First-principles data

Compound, Symmetry, System, Method, Electronic specific-heat coefficient γ [mJ/(mol K²)], experimental value
Pt₃Ni₂Al, Cmmm, "(010)-oriented surface, 11.6 Å thin film", PBEsol+DMFT, 47.160, -
Ti₃Mn₂Fe, P4/mmm, (001) in-plane biaxial strain of +3%, PBEsol+DMFT, 18.912, -
Sc3Rh2Ag, P4/mmm, "(110) surface, 4.5 Å film", PBEsol+DMFT, 11.412, -
ZrNi2Si, P63/mmc, -, PBEsol+DMFT, 9.264, -
CuVO₃, Cmcm, -, PBEsol+DMFT, 28.520, -
Ti₂Ir₂SiGe, P-6m2, -, PBEsol+DMFT, 12.558, -
Mg3RhPt2In3, P-62m, -, PBEsol+DMFT, 11.376, -
Mn₃P, I-4, "ε_[001] = -1.6%, uniaxial", PBEsol+DMFT, 26.368, unstrained Mn3P (I-4): Sommerfeld coefficient = 104 mJ/(mol K²)
VIr₃, Pm-3m, -, PBEsol+DMFT, 5.320, -
PbTiS₃, Pm-3m, -, PBEsol+DMFT, 1.945, -
Ru₃IrCo₃, R3m, -, PBEsol+DMFT, 43.561, -
Mo₃S₄Se₂, Cm, -, PBEsol+DMFT, 5.985, -